CsK3Sn2Cl8 (P1) | DFT-r2SCAN | bulk modulus K 13 GPa
P-3m1 HfS2(0001) on I41/amd TaBO4(100) | r²SCAN+rVV10 | work of interfacial separation 0.325 J/m^2 | d_min (film–substrate) 2.99 Å | dipole potential step across the interface -0.0172 eV
C14 HoOs2 | DFT-r2SCAN | plasma energy ħω_p 4.03 eV | RMS Fermi velocity 3.25 ×10⁵ m/s | interconnect figure of merit ρλ 10.5 ×10⁻¹⁶ Ω m² | ω_p,min 3.66 eV | maximum Drude plasma frequency 4.68 eV | ρλ along the most favorable axis 7.75 ×10⁻¹⁶ Ω m²
Sc4SnBiN (Cmcm) | DFT-r2SCAN | bulk modulus K 86 GPa
CuAu-ordered CuAlS2, at p = 3 GPa | GLLB-SC | calculated E_g 3.6 eV; vs observed: CuAlS2 (I-42d) at ambient pressure: band gap 3.5 eV (optical absorption and thermoreflectance)
Sc6Si2BiSe3 (C2/m) | DFT-r2SCAN | Im ε_inter at ħω = 0.5 eV 2.0 | Im ε_inter at ħω = 0.75 eV 5.8 | Im ε_inter at ħω = 1 eV 11 | Im ε_inter at ħω = 1.25 eV 15 | Im ε_inter at ħω = 1.5 eV 16 | Im ε_inter at ħω = 2 eV 13
(101) alpha-Pt2Si surface | r²SCAN+rVV10 | surface formation energy 1.7 J/m^2
Al4SiC4 (P63mc), C on Al's site, site 2a at 0 0 0, in the growth that favours it most | r²SCAN with HSE06 band edges (remark: further charges may be stable) | ΔE_f(q = +1) with the Fermi energy at the VBM 1.81 eV
amorphous HfO2-Al2O3 (molar ratio 70.1:29.9) | r²SCAN+rVV10 (remark: a learned potential made the glass; this method failed its lab check; its conductivities tend to be low) | κ_AF at 100 K 0.367 W/m·K | κ_AF at 150 K 0.534 W/m·K | κ_AF at 200 K 0.668 W/m·K | κ_AF at 250 K 0.769 W/m·K | κ_AF at 400 K 0.944 W/m·K | κ_AF at 500 K 1.00 W/m·K
Ba3Sn2Ge4 (C2/m) | DFT-r2SCAN | mean net atomic charge of Ba from Bader analysis 1.22 e | mean net atomic charge of Sn from Bader analysis -0.44 e | mean net atomic charge of Ge from Bader analysis -0.69 e
C6H12N6O10Zn (P-1) | r²SCAN+rVV10 | effective mass of holes in the [101] direction 0.87 mₑ
NiIn3 (Pnma) | DFT-r2SCAN | unscreened Drude ħω_p 5.19 eV | unscreened plasma energy (minimum over polarisation directions) 4.77 eV | lowest plasmon excitation energy 11.88 eV | localised surface plasmon Q factor (−ε_1/ε_2) for 633 nm light 0.49 | solar absorptivity of the opaque material 29 % | visible light transmission (VLT) through a 10 nm film 16 %